Computed values

Q: What does r2SCAN meta-GGA give for RhIrZn4Ge2 (space group P-6m2, No. 187)?
A: The theoretical band gap Eg is 0.00 eV.

Task: estimate the HSE06 hybrid DFT result for CaIr2GeSi (space group I4mm, No. 107).
Answer: theoretical band gap Eg 0.00 eV

Q: What does HSE06 hybrid DFT give for La5B4N9 (space group Pbcm, No. 57)?
A: The theoretical band gap Eg is 2.20 eV.

Task: estimate the HISS result for IrAl8 (space group I4/mmm).
Answer: theoretical band gap Eg 0.00 eV

Q: What does HSE06 hybrid DFT give for RbSrCO3F (space group P-6m2)?
A: The theoretical band gap Eg is 5.96 eV.

Task: estimate the HSE06 hybrid DFT result for SrAgTeF (space group P4/nmm, No. 129).
Answer: theoretical band gap Eg 2.22 eV

Q: What does HSE06 hybrid DFT give for K6CdPb8 (space group C2/m, No. 12)?
A: The theoretical band gap Eg is 0.00 eV.

Task: estimate the GGA-PBEsol result for Ni3Pt2Ga (space group Cmmm, No. 65) (fixed Ni3Cu2Ga cell).
Answer: theoretical band gap Eg 0.00 eV

Task: estimate the HSE06 hybrid DFT result for Cs2SiS3 (space group C2/m, No. 12).
Answer: theoretical band gap Eg 4.07 eV

Q: What does optB86b-vdW give for wolframite-type ScNbO4 (space group P2/c) (+3% biaxial strain in the (001) plane, other dimensions held)?
A: The theoretical band gap Eg is 3.40 eV.
Experiment gives ScNbO4 (P2/c) an optical gap of 4.8 eV (from a fit with excitons, not a Tauc plot, at room temperature, by diffuse reflectance, on a powder).

Q: What does HSE06 hybrid DFT give for trirutile Ta2VO6?
A: The theoretical band gap Eg is 1.44 eV.

Q: What does HSE06 hybrid DFT give for La6RhO12 (space group R-3, No. 148)?
A: The theoretical band gap Eg is 1.48 eV.

Task: estimate the GGA-PBEsol result for Y2MnZn4Ga3 (space group P-4m2).
Answer: theoretical band gap Eg 0.00 eV

Q: What does HSE06 hybrid DFT give for Fr5KH6 (space group C2/m, No. 12)?
A: The theoretical band gap Eg is 2.87 eV.

Q: What does HSEsol give for SrMg8Hg3Se12 (space group P1)?
A: The theoretical band gap Eg is 2.32 eV.

Q: What does HSE06 hybrid DFT give for CrP2F (space group Cmcm, No. 63)?
A: The theoretical band gap Eg is 0.00 eV.

Q: What does HSE06 hybrid DFT give for KCdNpCl6 (space group P-31c, No. 163)?
A: The theoretical band gap Eg is 3.41 eV.

Q: What does HSE06 hybrid DFT give for LaAg5Se4 (space group C2/m, No. 12) (fixed LaAg5S4 cell)?
A: The theoretical band gap Eg is 0.74 eV.

Q: What does HSE06 hybrid DFT give for Co3RhSn3Ge3Te6 (space group R-3, No. 148)?
A: The theoretical band gap Eg is 0.94 eV.

Q: What does GW (G0W0 from r2SCAN) give for Rb2PdCl2FBr (space group Amm2)?
A: The theoretical band gap Eg is 4.37 eV.

Q: What does mTASK give for AgCu2I4 (space group P-42m, No. 111) (under biaxial strain of -1.2% in the (001) plane)?
A: The theoretical band gap Eg is 0.00 eV.

Q: What does HSE06 hybrid DFT give for CuGaZrS3 (space group Cmcm)?
A: The theoretical band gap Eg is 1.24 eV.

Q: What does HSE06 hybrid DFT give for YScSe2 (space group P4/mmm, No. 123)?
A: The theoretical band gap Eg is 0.00 eV.

Q: What does r2SCAN meta-GGA give for Ag3Cu3Sn2 (space group R3m) (at 4.5 GPa)?
A: The theoretical band gap Eg is 0.00 eV.